r²SCAN+rVV10 predicts that tetragonal TaNbSe (P4/nmm) has an energy above hull of 0.0 meV/atom, a cohesive energy of 6.56 eV/atom, a states at Fermi level of 0.57 per eV per atom, an unenhanced Sommerfeld coefficient of 4.02 mJ/(mol K²), a density of 10.38 g/cm³ and a formation energy with spin-orbit coupling of -0.623 eV/atom.
r2SCAN gives orthorhombic Mn3Fe2SiC (Cmcm) an energy above hull of 38 meV/atom, a cohesive energy of 4.62 eV/atom, a states at Fermi level of 0.37 per eV per atom, an unenhanced Sommerfeld coefficient of 6.02 mJ/(mol K²) and a density of 6.76 g/cm³.
r2SCAN gives tetragonal BaMg2Ge2 (P4/nmm) an energy above hull of 34 meV/atom, a cohesive energy of 3.17 eV/atom, a states at Fermi level of 0.25 per eV per atom, an unenhanced Sommerfeld coefficient of 2.95 mJ/(mol K²) and a density of 4.44 g/cm³.
r2SCAN predicts that alpha-LiGaO2 has an isochoric heat capacity (50 K) of 5.2 J/(mol K), an isochoric heat capacity (100 K) of 22.8 J/(mol K), an isochoric heat capacity (200 K) of 57.6 J/(mol K), an isochoric heat capacity (298 K) of 75.6 J/(mol K), an isochoric heat capacity (600 K) of 92.8 J/(mol K) and an isochoric heat capacity (1000 K) of 97.2 J/(mol K).
r2SCAN predicts that orthorhombic Sr4Ag3Au (Pmm2) has an energy above hull of 1 meV/atom, a cohesive energy of 2.82 eV/atom, a states at Fermi level of 0.61 per eV per atom, an unenhanced Sommerfeld coefficient of 11.44 mJ/(mol K²), a density of 5.83 g/cm³ and a formation energy with spin-orbit coupling of -0.424 eV/atom.
r²SCAN+rVV10 predicts that melt-quenched amorphous 31.9In2O3·33.3SnO2·27.8ZnO·6.9Ga2O3 (remark: a learned potential made the glass) has a vibrational entropy at 300 K of 2.60 k_B per atom and a zero-point energy of 63.1 meV/atom.
r2SCAN predicts that Mg8RuAg2 (Immm) has an energy above hull of 50 meV/atom, a cohesive energy of 2.42 eV/atom, a states at Fermi level of 0.34 per eV per atom, an unenhanced Sommerfeld coefficient of 8.7 mJ/(mol K²) and a density of 4.03 g/cm³.
r2SCAN predicts that triclinic Pr2(C2O4)(HPO3)2·4H2O (P-1) has a vibrational entropy (50 K) of 51 J/(mol K), a vibrational entropy (100 K) of 150 J/(mol K), a vibrational entropy (200 K) of 333 J/(mol K), a vibrational entropy (298 K) of 483 J/(mol K), a vibrational entropy (600 K) of 822 J/(mol K) and a vibrational entropy (1000 K) of 1125 J/(mol K).
r2SCAN predicts that cubic Sc6Ni13Ga4 (Im-3m) has an energy above hull of 0.0 meV/atom, a cohesive energy of 4.74 eV/atom, a states at Fermi level of 0.46 per eV per atom, an unenhanced Sommerfeld coefficient of 24.8 mJ/(mol K²) and a density of 6.86 g/cm³.
r2SCAN gives rhombohedral Ca2ZrNi9 (R-3m) an energy above hull of 49 meV/atom, a cohesive energy of 4.49 eV/atom, a states at Fermi level of 0.69 per eV per atom, an unenhanced Sommerfeld coefficient of 19.6 mJ/(mol K²) and a density of 7.08 g/cm³.
self-consistent phonons (a learned potential corrected by r²SCAN, on DFT's structure as the potential relaxed it when warm) gives GeSi (P63mc) (temperature: 300) a vibrational entropy at 300 K by SCPH in a potential corrected to r2SCAN of 49.8 J/(mol K), a temperature from which it is stable by SCPH in a potential corrected to r2SCAN of 0.0 K and an anharmonicity σ, without zero-point motion, at 300 K by SCPH in a potential corrected to r2SCAN of 0.14.
r2SCAN gives tetragonal VMn2Co5 (I4/mmm) an energy above hull of 39 meV/atom, a cohesive energy of 4.47 eV/atom, a states at Fermi level of 0.62 per eV per atom, an unenhanced Sommerfeld coefficient of 11.76 mJ/(mol K²) and a density of 8.01 g/cm³.
r²SCAN+rVV10 gives Cs2CaInSb2 (Ibam) an energy above hull of 64 meV/atom, a cohesive energy of 2.72 eV/atom, a states at Fermi level of 0.23 per eV per atom, an unenhanced Sommerfeld coefficient of 3.24 mJ/(mol K²), a density of 4.57 g/cm³ and a formation energy with spin-orbit coupling of -0.725 eV/atom.
r2SCAN predicts that Ca3Pd2Ge7 (Cmmm) has an energy above hull of 113 meV/atom, a cohesive energy of 3.95 eV/atom, a states at Fermi level of 0.43 per eV per atom, an unenhanced Sommerfeld coefficient of 12.2 mJ/(mol K²) and a density of 5.74 g/cm³.
r2SCAN gives hexagonal HfZrCu2Ga2 (P-6m2) an energy above hull of 19 meV/atom, a cohesive energy of 4.73 eV/atom, a states at Fermi level of 0.22 per eV per atom, an unenhanced Sommerfeld coefficient of 3.18 mJ/(mol K²), a density of 9.13 g/cm³ and a formation energy with spin-orbit coupling of -0.472 eV/atom.
r2SCAN predicts that tetragonal KNi2S2 (I4/mmm) has an energy above hull of 41 meV/atom, a cohesive energy of 3.95 eV/atom, a states at Fermi level of 0.58 per eV per atom, an unenhanced Sommerfeld coefficient of 6.90 mJ/(mol K²) and a density of 4.06 g/cm³. When it is measured, the Sommerfeld coefficient is 68 mJ/(mol K²) (from 1.8 to 20 K, from the heat capacity, on a polycrystal).